With rev-vdW-DF2, we obtain for Tl2Cu3O4 [I4/mmm] a mass density of 7.13 g/cm3, an energy relative to competing phases of 57 meV per atom and a Fermi-level density of states of 0.39 per eV per atom.

With GGA-PBE, we obtain for RbKLiAlF6 [F-43m] a net spin moment of 0.0 Bohr magnetons per atom.

Calculations on silver copper sulfide [Cmcm] with HSE06, of the electrons alone, at long wavelengths yield a linear birefringence of 0.086 and a n of 2.670.

With r²SCAN, we obtain for Gd2RuGe2 [C2/m] an enthalpy of formation of -0.8 eV atom⁻¹.

Calculations on TiIn3 [I4/mmm] with GGA-PBEsol yield a logarithmic average phonon frequency ω_log of 13.8 meV and an electron–phonon coupling constant times mean square phonon energy of 51 meV².

Calculations on In3SbTe3 [R3m] (temperature: 300, bands: hse06, carriers: holes, doping: 19) with perturbation theory (r2SCAN) yield an electronic relative permittivity εel provided to AMSET of 10.8.

With HSEsol, we obtain for ZrIBr2 [C2/m] an enthalpy of formation of -1.4 eV atom⁻¹.

With Boltzmann equation in PET-MAD, on a structure that the potential relaxed and DFT didn't, we obtain for SrZnAsF [P4/nmm] (temperature: 300) a Tr(κL)/3 at room temperature (BTE, ML interatomic potential) of 3.99 W/m·K, a phonon thermal conductivity in the direction of highest conductivity at room temperature from Boltzmann transport calculations with an ML potential of 4.67 W/m·K, a lowest principal lattice thermal conductivity (LTC) at room temperature from a phonon BTE calculation with a machine learning potential (MLP) of 2.62 W/m·K, a max-to-min anisotropy ratio of the phonon thermal conductivity at room temperature from BTE calculations with a machine-learned force field of 1.78, a κL,avg (300 K, isotopically pure, BTE, MLIP) of 4.01 W/m·K and a mean relative phonon linewidth at room temperature (BTE, machine-learning potential) of 2.5 %.

Calculations on AlB2-type tantalum diboride [P6/mmm] ((11-20) biaxial strain, ε∥ = -3%, ε⊥ = 0) with PET-MAD-S 1.6 (machine-learned potential) yield a ΔE vs. the undeformed cell of 34.32 meV per atom and an average in-plane normal stress (+ tensile, − compressive) of -21.46 GPa.

With r²SCAN, we obtain for CaGd2InN [P4/mmm] an enthalpy of formation of -1.0 eV atom⁻¹.

With r²SCAN, we obtain for RbNaAu [Pnma] a photon-energy span of the optically clear window above the lowest-lying plasmon mode of 0.41 eV, a hyperbolic window width ΔE of 0.00 eV, a chroma √(a*² + b*²) of 27, a L* of 70, an a* (redness/greenness) of -3 and a b* component in CIE L*a*b* color space of 26.

Calculations on Ba3Pd2Bi2S [P63/mmc] with r²SCAN yield a degree of current spin polarization (negative when minority-spin dominated) of 0.0 %, a minimum plasma energy ħω_p over all directions of 0.16 eV, an intraband plasma frequency maximised over crystal directions of 4.16 eV, an electron mean free path–resistivity product λρ_0 of 27.7 10⁻¹⁶ Ω m², a ρ0λ along the optimal transport axis of 18.5 10⁻¹⁶ Ω m² and a square root of the Fermi-surface average of v_F² of 5.32 10⁵ m/s.

With optB86b-vdW, we obtain for Hf2ZrTiN4 [I4/mmm] a density of states within about 0.2 eV of the Fermi energy of 0.362 states/eV per atom.

With PET-OMAD-S (machine-learned potential), we obtain for CsCl-type LuHg an enthalpy of formation of -0.6 eV atom⁻¹.

With r2SCAN+U, we obtain for InAlMoO6 [P321] an energy relative to competing phases of 62 meV per atom.

With Boltzmann equation in r2SCAN, with Lu's mass set to 45, we obtain for LuAl(BO3)2 [R-3] (temperature: 300, grain: 20, mass of: Lu, mass: 45.0) a relative coherence contribution to the lattice thermal conductivity at room temperature (BTE, r2SCAN, one element's mass changed) of 2 %, a 4-phonon to total scattering rate ratio τ_4ph⁻¹/τ_tot⁻¹ for heat-carrying modes with one element's mass rescaled (phonon BTE, r2SCAN, 300 K) of 3 %, a phonon mean free path at 50% cumulative lattice thermal conductivity at room temperature (BTE, r2SCAN, one element's mass changed) of 50.6 nm, a κL along a at room temperature (BTE, r2SCAN, one element's mass modified) of 18.85 W/m·K, a b-direction κph at room temperature from the Peierls–Boltzmann equation at the r²SCAN level, with one element assigned a different atomic mass of 18.85 W/m·K and a κph ∥ c (300 K, phonon BTE, DFT-r2SCAN, modified mass for one element) of 15.84 W/m·K.

With DD-r2SCANH with spin-orbit coupling, we obtain for cadmium hydroxybromide [P2_1/c] a DD-r²SCANH Eg(min. direct) − Eg(fundamental) of 0.03 eV.

Calculations on K7SbS6 [R3] with r²SCAN yield a cell volume per atom of 33 Å^3/atom.

With revTPSS, we obtain for CaMo2As2 [I4/mmm] (remark: doubtful: it includes the strain energy of another functional's geometry) an enthalpy of formation of -0.4 eV atom⁻¹.

Calculations on AgMnF3 [I4/mcm] (start: HSE06) with spin-polarised G₀W₀@HSE06 yield a HSE06+G0W0 offset of the lowest empty d level above the conduction band minimum of 5.93 eV.

Calculations on CuAg3Br4 [Pm-3m] with GGA-PBEsol yield a density of states within about 0.4 eV of the Fermi energy of 0.156 states/eV per atom, a G_Hill of 11.27 GPa, a polycrystalline Young's modulus (Hill) of 31.66 GPa, a largest normal-mode wavenumber at the simulation cell's Brillouin-zone center of 148.0 1/cm, a Poisson's ratio (Voigt–Reuss–Hill average) of 0.405 and a polycrystalline longitudinal sound velocity of 3.238 km/s.

With r²SCAN, we obtain for Li3Co2Ge2 [R-3m] a mass density of 5.28 g/cm3, an energy relative to competing phases of 26 meV per atom, an atomization energy per atom of 3.37 eV atom⁻¹ and a Fermi-level density of states of 0.35 per eV per atom.

With GW (G₀W₀@PBE), we obtain for hexagonal LiO [P63/mmc] (at 1.5 GPa) a computed band gap of 5.3 eV. In the lab, LiO (P63/mmc) at ambient pressure shows an optical gap of 3.0 eV (powder, 295 K, UV/Vis diffuse reflectance).

Calculations on antifluorite sodium oxide with GGA-PBEsol yield a mean κ_lat (T = 300 K) of 8.166 W/m·K and a mean κ_lat of the monoisotopic crystal at room temperature of 8.167 W/m·K.